First-principles data

- RbAuI3 in C2/m: HSE06+D3 calculated band gap 1.0 eV [expt.: band gap = 1.11 eV (distorted double perovskite, monoclinic, powder absorption spectroscopy)]
- KTbCr2O8 in P212121: HSE06 (remark: 4f levels left out) calculated band gap 4.1 eV
- C7H3IN4 in P2_1, at 3 GPa: LDA calculated band gap 2.1 eV
- Al4C2SSe in I-4: HSE06 calculated band gap 2.3 eV
- BeGeP2 in Fdd2: GW (G0W0 from r2SCAN) calculated band gap 1.8 eV
- Ca2Pt3As in R-3m: r²SCAN calculated band gap 0.0 eV
- CsRbVF2Br4 in I-4m2: GGA-PBEsol calculated band gap 0.5 eV
- Hf3Se2 in I4/mmm, two-dimensional crystal, 2-layer stack: HSE06+D3(BJ) calculated band gap 0.0 eV
- Ca3Pd2Sb4 in C2/m: r2SCAN+rVV10 calculated band gap 0.0 eV
- B2 ZrRu in Pm-3m: LDA calculated band gap 0.0 eV
- Sn3GeS2Se6 in P3m1, +1.6% (0001) biaxial strain, out-of-plane dimension fixed: HSE06+D3(BJ) calculated band gap 0.8 eV
- Y6Ge2SiS14 in P3: HSE06 calculated band gap 2.0 eV
- LiIn2AsTe2 in I-4m2: r²SCAN calculated band gap 1.0 eV
- ScO2 in C2/m: MS0 calculated band gap 4.3 eV
- ZnAl4As4S in R3m, biaxial ε∥ = -2.4%, (0001) plane: r²SCAN calculated band gap 1.6 eV
- Bi4MnFe3O12 in Cc: r²SCAN calculated band gap 0.5 eV
- SrPd2Au4 in I4/mmm: r²SCAN calculated band gap 0.0 eV
- Sr4Mn3O8Cl2 in I4/mmm: HSE06 calculated band gap 1.5 eV
- ZrPd2Ga in P63/mmc: HSE06 calculated band gap 0.0 eV
- RuPt2 in P-3m1: HSE06 calculated band gap 0.0 eV
- Li2AcReN4 in Pmn21: HSE06 calculated band gap 3.5 eV
- ScRh6SiAs3 in P-6m2: r²SCAN calculated band gap 0.0 eV
- Ra6Zr2Ti3SnO18 in P-3m1: G0W0 with spin-orbit coupling calculated band gap 4.2 eV
- Cu3TaS4 in P-43m: HSE06 calculated band gap 1.5 eV [expt.: band gap = 2.83 eV (powder, optical spectroscopy)]